First-principles data

Q: What does r2SCAN give for Re₂Ti₅Zn [No. 123]?
A: The volume is 15.8 Å³ per atom.

Task: estimate the non-SCC DFTB (tight binding) result for c-boron nitride (at 2 GPa).
Answer: volume 6.3 Å³ per atom
In experiments on BN (F-43m) at ambient pressure, the volume is 5.91 Å³/atom (diffraction).

Task: estimate the r2SCAN result for Cu₃K₃P₂ [No. 166].
Answer: volume 23.1 Å³ per atom
Measurements on it find a volume of 23.53 Å³/atom (diffraction).

Q: What does r2SCAN give for Li2MgIrSi [R3m]?
A: The volume is 14.1 Å³ per atom.

Task: estimate the revPBE+D3 result for tiemannite (mercuric selenide).
Answer: volume 28.2 Å³ per atom
Measurements on it find a volume of 27.98 Å³/atom (diffraction).

Task: estimate the r2SCAN result for Na2TeO3 [Cc].
Answer: volume 14.9 Å³ per atom
In experiments on Na2TeO3 (P21/c), the volume is 14.67 Å³/atom (diffraction).

Task: estimate the r2SCAN result for C₃Nb₄ [No. 166].
Answer: volume 12.5 Å³ per atom

Q: What does PBE give for BaCaO₄Ti [No. 11]?
A: The volume is 17.3 Å³ per atom.